First-principles data

crystal	space group	experiment	functional	result
NiAs-type IrSb	-	-	PBEsol	S_298.15 82.96 J/(mol K)
TiRuAl2	P-6m2	-	PBEsol	S_298.15 103.08 J/(mol K)
gray As	R-3m	standard entropy 8.534 cal/(mol K) (298.15 K)	PBEsol	S_298.15 36.39 J/(mol K)
CaBe2N2	I4/mcm	-	r2SCAN	S_298.15 66.00 J/(mol K)
ordered W₀.₅Mo₀.₅Rh	P4/mmm	-	PBEsol	S_298.15 64.48 J/(mol K)
vanadium(II) sulfide (VS)	P6̄m2	VS (B8, P63/mmc): standard entropy 60.7 J/(mol K) (298 K)	PET-OMAD-S (machine-learned potential)	S_298.15 38.62 J/(mol K)
H₂HfS	R3m	-	PET-OMAD-S (machine-learned potential)	S_298.15 56.36 J/(mol K)
ordered Ge₀.₂₅Si₀.₇₅	P3̄m1	-	PET-OMAD-S (machine-learned potential)	S_298.15 23.51 J/(mol K)
NbPt	P4/mmm	-	PET-OMAD-S (machine-learned potential)	S_298.15 71.46 J/(mol K)
CdGaSbSe	R3m	-	PBEsol	S_298.15 162.00 J/(mol K)
Ag₂As₂BaSr	P3̄m1	-	r2SCAN	S_298.15 261.90 J/(mol K)
AlMgRh₂	P4/mmm	-	r2SCAN	S_298.15 103.48 J/(mol K)
AgS₂Sc	P3m1	-	PBEsol	S_298.15 141.76 J/(mol K); zero-frequency electronic refractive index (directional average) 2.984
wurtzite gallium(III) antimonide (GaSb)	-	GaSb (F-43m): standard entropy 18.18 cal/(mol K) (298.15 K)	r2SCAN	S_298.15 75.74 J/(mol K)
C₂SiTa	R3m	-	PBEsol	S_298.15 66.96 J/(mol K)
BaS	P63/mmc	BaS (Fm-3m): standard entropy 78.2 J/(mol K) (298.15 K, evaluated compilation)	PBEsol	S_298.15 77.90 J/(mol K)
MgBe2P2	P-3m1	-	PET-OMAD-S (machine-learned potential)	S_298.15 91.95 J/(mol K)
SiW	P4/nmm	-	PET-OMAD-S (machine-learned potential)	S_298.15 51.62 J/(mol K)
NbPt2	I4/mmm	-	r2SCAN	S_298.15 123.42 J/(mol K)
α-quartz SiO2	P3221	standard entropy 41.4 J/(mol K) (quartz, 298 K, calorimetry)	PBEsol	S_298.15 44.10 J/(mol K)
CdKSb	P4/nmm	-	PET-OMAD-S (machine-learned potential)	S_298.15 141.51 J/(mol K)
Ca₂SrTe₃	P3̄m1	-	PET-OMAD-S (machine-learned potential)	S_298.15 255.36 J/(mol K)
TiTaN2	P-3m1	-	PBEsol	S_298.15 72.60 J/(mol K)
PdPt	P6̄m2	-	r2SCAN	S_298.15 82.94 J/(mol K)